DFT results

Compound	Symmetry	System	Method	Volume [Å³/atom]	lab value
HfTaO$_3$N	P2$_1$, monoclinic	-	r2SCAN	11.2	-
SrSnO$_3$	Imma, orthorhombic	at a pressure of 2.5 GPa	PET-MAD-S 1.6 (machine-learned potential)	13.1	SrSnO3 (Pnma) at ambient pressure: volume 13.07 Å³/atom (diffraction)
HfV2C3	P-3m1	-	PBEsol	9.9	-
Mn$_2$BiTe	P$\bar{6}$m2, hexagonal	-	r2SCAN	24.6	-
Ba2CaWO6	C2/m	-	r2SCAN	14.8	Ba2CaWO6 (I4/m): volume 14.76 Å³/atom (diffraction)
Cu2ZnSiSe4	Pmn21	+1% biaxial strain in the (010) plane	r2SCAN	21.4	-
PdRh3Te6	R3	-	r2SCAN	23.7	-
BaBiAs	P21/m	-	r2SCAN	34.1	-
La$_3$Pt$_2$AuIn$_3$	P$\bar{6}$2m, hexagonal	-	SevenNet-l3i5 (machine-learned potential)	24.8	-
Zr0.762Mo0.238S2	P-3m1	random alloy	r2SCAN+rVV10	21.8	-
Zn3Al2O6	R3m	-	r2SCAN	10.4	-
Sc$_2$S$_3$	R$\bar{3}$m, rhombohedral	-	HSE06+D3	22.6	-
Au3Zn5	C2/m	-	r2SCAN	15.8	-
K$_2$LiIrCl$_6$	I4/m, tetragonal	-	HSE12s	23.6	-
Li$_3$H$_3$ICl$_2$Br$_3$	Cm, monoclinic	-	r2SCAN	24.3	-
Ti$_5$Ta$_4$Nb$_2$	P$\bar{1}$, triclinic	-	r2SCAN	17.7	-